Simulation summary

| Compound | Space group | Functional | Result | expt. |
|---|---|---|---|---|
| FeAl$_{2}$Cl$_{8}$ | C2/m | DFT-HSE06 | calculated least direct gap 4.07 eV | - |
| Ce$_{2}$WN$_{4}$ | I4/mmm | DFT-HSE06 | calculated least direct gap 0.20 eV | - |
| ScVO4 | Cmcm | DFT-HSE06 | calculated least direct gap 4.64 eV | ScVO4 (I41/amd): optical gap 3.49 eV (77 K, lowest band of the luminescence excitation spectrum) |
| AlSeBr$_{7}$ | Pc | DFT-HSE06 | calculated least direct gap 3.17 eV; calculated band gap with spin-orbit coupling 3.06 eV | - |
| CsKPaF$_{6}$ | P$\bar{3}$1c | DFT-HSE06 | calculated least direct gap 2.99 eV | - |
| Na$_{2}$Pt | Pn$\bar{3}$m | DFT-HSE06 | calculated least direct gap 1.69 eV; calculated band gap with spin-orbit coupling 1.29 eV | - |
| Na$_{3}$NiHfV$_{3}$O$_{12}$ | Ia$\bar{3}$ | DFT-HSE06 | calculated least direct gap 4.36 eV | - |
| RbGdTi$_{2}$O$_{6}$ | Cmc2$_{1}$ | DFT-HSE06 | calculated least direct gap 4.33 eV; calculated band gap with spin-orbit coupling 4.12 eV | - |